Computed values

Crystal, Space group, Case, Method, Remark, Result, observed
Cu6TaNbSe8, F-43m, -, DFT (r2SCAN), -, splitting of the top two valence bands 0.00 eV, -
BaAg2Au2, "I4/mmm, No. 139", -, DFT (r2SCAN), -, density of states at the Fermi energy 0.34 per eV per atom, -
ScHfV2O6, P1, -, r2SCAN+U, -, elastic tensor component C11 309 GPa; elastic tensor component C12 150 GPa; elastic tensor component C13 134 GPa; elastic tensor component C22 300 GPa; elastic tensor component C23 136 GPa; elastic tensor component C33 265 GPa, -
K3I2Br, "Immm, No. 71", -, hybrid DFT (HSE06), -, theoretical E_g^dir 5.01 eV; theoretical band-gap energy (incl. SOC) 4.72 eV; theoretical minimum direct band gap with spin-orbit coupling 4.72 eV, -
CsNa2Pu2Br7, I4/mmm, -, hybrid DFT (HSE06), -, theoretical E_g^dir 1.01 eV, -
Y2CoPtSi4, "Amm2, No. 38", -, DFT (r2SCAN), -, intensity reflection coefficient at 450 nm 44 %; intensity reflection coefficient at 550 nm 46 %; intensity reflection coefficient at 633 nm 44 %; intensity reflection coefficient at 650 nm 45 %, -
Ca2Ni3AuGe4, "P-4m2, No. 115", -, DFT (r2SCAN), -, spectral width of the hyperbolic regime 0.00 eV; average interband ε₂ between 800 and 2500 nm 37, -
Mn2FeI6, C2/m, -, hybrid DFT (HSE06), -, theoretical E_g^dir 3.01 eV; theoretical band-gap energy (incl. SOC) 2.85 eV, -
rhombohedral BiAlO3, "R3c, No. 161", -, DFT (r2SCAN), -, electron eff. mass (ab plane) 0.39 m_0; electron effective mass m_e* along the c direction 0.38 m_0, -
MnSb4SeS6, "C2/m, No. 12", -, r2SCAN+rVV10, -, ⟨V_Bader⟩(Mn) 12.0 Å3; ⟨V_Bader⟩(Sb) 21.5 Å3; ⟨V_Bader⟩(Se) 30.0 Å3; ⟨V_Bader⟩(S) 27.0 Å3, -
Y6Mg5Al, Cmmm, -, DFT (r2SCAN), -, interband part of Im ε(ω) at a photon energy of 3 eV 11; interband part of Im ε(ω) at a photon energy of 5 eV 5.4, -
Pd(111) on HfO2(−111) (baddeleyite structure), -, -, r2SCAN+rVV10 with HSE06 band edges, -, barrier height Φ_Bn 2.63 eV, -
CsYP2Se7, "C2, No. 5", -, r2SCAN+rVV10, -, CBM effective mass 0.53 m_0, -
L12 Fe3Pt, "Pm-3m, No. 221", "iron-site antimony, sublattice concentration 1/24", vdW-DF2, doubtful: it includes the strain energy of another functional's geometry, substitution energy 0.84 eV, -
"glassy Ni-Au-P (22 at.% Au and 17 at.% P, balance Ni)", -, -, DFT (r2SCAN), a learned potential made the glass; the alloy has partly unmixed, volumetric mass density 11.1 g/cm^3, -
ordered Hg0.5Zn0.5S, "Cm, No. 8", "zinc-site iron, crystallographic site 2a located at 0.49, 0, 0.48", r2SCAN with HSE06 band edges, further charges may be stable, zero-phonon transition energy for hole capture by the q = 0 defect 0.94 eV; relaxation energy for hole capture in charge state 0 0.26 eV; mean phonon energy of the q → q + 1 hole-capture transition with q = 0 32 meV; lower bound on the Huang–Rhys factor S for hole capture in charge state 0 8.1; classical hole capture barrier from the configuration coordinate diagram (initial charge 0) 0.46 eV; luminescence band maximum for radiative capture of a hole by the defect with charge 0 0.69 eV, -
SrZn7O8, "P3m1, No. 156", -, "r2SCAN with the gap of HSE06, with independent particles", -, optical constant k of the film at 532 nm 0.00; n_film(532 nm) 2.07, -
Li3OBr antiperovskite, -, electron carriers, HSE06 + spin-orbit coupling, -, highest power factor normalised by the relaxation time at 300 K 11 ×10¹⁰ W/(m K² s); highest power factor normalised by the relaxation time at 600 K 33 ×10¹⁰ W/(m K² s); highest power factor normalised by the relaxation time at 900 K 65 ×10¹⁰ W/(m K² s), -
LiHfS2, "R3m, No. 160", -, DFT (r2SCAN), -, cell volume per atom 17.9 Å³/atom, -
BiHg4Se2Cl5, "P21/c, No. 14", -, r2SCAN + spin-orbit coupling, -, band gap E_g including spin-orbit coupling (r2SCAN) 2.16 eV, "band gap 2.53 eV (powder, diffuse reflectance)"
RbNaCdSnS4, "I-4, No. 82", -, SCAN, -, cell volume per atom 27.2 Å³/atom, -
Cs4LiPu3O12, Fmm2, -, r2SCAN shifted to the HSE06 gap, -, RI at 589 nm (along a) 2.34; n_b(589 nm) 2.37; refractive index at 589 nm for light polarized along c 2.30, -
La8PtGa2, "C2/m, No. 12", -, DFT (r2SCAN), -, spectral width of the hyperbolic regime 0.00 eV; average interband ε₂ between 800 and 2500 nm 51, -
ordered W0.75Mo0.25C, "P-6m2, No. 187", -, DFT-PBEsol, without LO-TO splitting, maximum zone-center phonon frequency (no LO-TO splitting) 752 cm-1, -
Ba6SrZr(BO3)6, R-3, -, r2SCAN + spin-orbit coupling, -, spin splitting ΔE_VB 0.00 meV; spin-splitting coefficient α_VB 0.00 eV Å; conduction-band spin-orbit splitting Δ_SO 0.072 eV; spin-orbit-induced spin splitting in the conduction band 0.00 meV; spin-splitting parameter α of the conduction band 0.00 eV Å, -
ZnBeSe2, "I-42d, No. 122", -, DFT (r2SCAN), signs depend on the cell's orientation, ionic contribution to the electro-optic coefficient r63 0.00 pm/V; ionic contribution to the electro-optic coefficient r41 0.26 pm/V, -
La2GeSe, "C2/c, No. 15", -, r2SCAN+rVV10, -, worst-axis ρ_0λ 157 ×10⁻¹⁶ Ω m², -
YCu2Al, P63/mmc, -, DFT (r2SCAN), -, interband part of Im ε(ω) at a photon energy of 3 eV 8.5; interband part of Im ε(ω) at a photon energy of 5 eV 8.2, -
BaYZn3GaO7, "P63mc, No. 186", -, hybrid DFT (HSE06), -, optical permittivity ε_opt 3.53; refr. index 1.88; birefringence 0.003; sub-bandgap reflectance 0.093; high-frequency polarizability α_∞ 19.6 Å³ per formula unit, -
ordered LiI0.25Cl0.25Br0.5, "I-4, No. 82", -, DFT-PBEsol, -, wavenumber of the lowest-lying optical phonon at the Brillouin zone centre (negative if imaginary) 60.75 cm-1; mean clamped-ion dielectric constant 2.929; long-wavelength refractive index n_∞ averaged over polarisation directions 1.712; n_e − n_o 0.000, -
Cs3Rb2NaBr6, C2/m, -, r2SCAN+rVV10, -, convex hull distance ΔE_hull 49 meV per atom; cohesive energy per atom 3.11 eV atom⁻¹; crystal density 3.65 g/cm^3, -
TcOs, P-6m2, -, DFT (r2SCAN), -, real permittivity ε′ at 633 nm 16; ε_2 at 633 nm 24, -